Simulation summary

r2SCAN shifted to the HSE06 gap with spin–orbit coupling gives rhombohedral FrBiTe2 in R-3m a theoretical onset above band gap of 0.20 eV, an onset of direct absorption at 10 per μm of 1.27 eV, a direct absorption at 589 nm of 29 per μm and an efficiency of an ideal solar cell 0.5 μm thick by direct absorption of 23.4 %.

RPA predicts that CsCl-type ScPt (geometry: r2SCAN) has an energy of formation of -1.26 eV/atom. When it is measured, the formation enthalpy is -209.6 kJ/mol.

r2SCAN+rVV10 gives tsumoite (BiTe) a bulk modulus of 32 GPa.

DFT-r2SCAN gives V2Rh3Pd3 in Pmmm a Curie temperature of 274 K, a mean field temperature of 332 K, a Curie Weiss temperature of 332 K and a magnon bandwidth of 275 meV.

r2SCAN+rVV10 shifted to the HSE06 gap predicts that orthorhombic Rb3PtO2 in Pnnm has a refractive index at long wavelengths of 1.94, an electronic permittivity of 3.75, a refractive index at 589 nm of 1.90, a birefringence at long wavelengths of 0.078, a birefringence at 589 nm of 0.086 and an onset of direct absorption at 1 per μm of 1.74 eV.

rVV10 gives trigonal Sn2ZrS3Te3 in P3m1 a lowest optical phonon at the zone centre (negative if imaginary) of 16.06 cm⁻¹.

r2SCAN+rVV10 shifted to the HSE06 gap predicts that triclinic Re4Xe3O10F14 in P-1 has a refractive index at 589 nm (at 28° from b) of 1.76, a refractive index at 589 nm (at 52° from c) of 1.85 and a refractive index at 589 nm (at 38° from c) of 2.17.

r2SCAN with HSE06 band edges gives a C_N center in monoclinic Ca3Ga2N4 in C2/c (crystallographic site 8f, atomic coordinates (0.12, 0.33, 0.02)) an emission width at 300 K (electron capture at charge 0) of 0.48 eV.

DFT-r2SCAN gives Ba3AlF9 in Pnma an electronic permittivity of 2.28, a refractive index of 1.51, a birefringence of 0.015, a reflectance below the gap of 0.041, an electronic polarisability of 14.8 Å³ per formula unit and a highest polar longitudinal frequency of 658 cm-1.

DFT-r2SCAN gives rhombohedral Rb2InBiI6 in R3 (at 1 gigapascals) a lowest optical phonon at the zone centre (negative if imaginary) of 17.63 cm⁻¹.

DFT-HSE06 predicts that rhombohedral KTaO2 in R3m has a complexity factor of the holes in HSE06 of 1.0, a hole mass in HSE06, in the lightest direction of 0.52 mₑ, a hole mass in HSE06, in the heaviest direction of 0.94 mₑ, an assured complexity factor of the holes in HSE06 of 1.0 and an assured density-of-states mass of the holes in HSE06 of 0.60 mₑ.

DFT-HSE06 gives Chevrel-phase UMo6S8 a largest atomic moment of 1.95 μB and a magnetisation of 0.00 T.

DFT-r2SCAN gives trigonal PdPtAu in P3m1 a mean interband ε2 from 800 to 2500 nm of 47.

r2SCAN+rVV10 shifted to the HSE06 gap predicts that rhombohedral Rb4LaCe3Se8 in R-3m has a refractive index at 589 nm (across c) of 2.16 and a refractive index at 589 nm (along c) of 2.05.

DFT-r2SCAN gives NaBaCuO2 in P2/c an electron mass (at 16° from [101]) of 0.32 m_e, an electron mass (along b) of 0.87 m_e and an electron mass (at 9° from [10−1]) of 1.1 m_e.

r2SCAN+rVV10 predicts that orthorhombic C5H3N3 in P212121 has a vibrational free energy (50 K) of 188 meV/atom, a vibrational free energy (100 K) of 186 meV/atom, a vibrational free energy (200 K) of 179 meV/atom, a vibrational free energy (298 K) of 169 meV/atom, a vibrational free energy (600 K) of 115 meV/atom and a vibrational free energy (1000 K) of 5 meV/atom.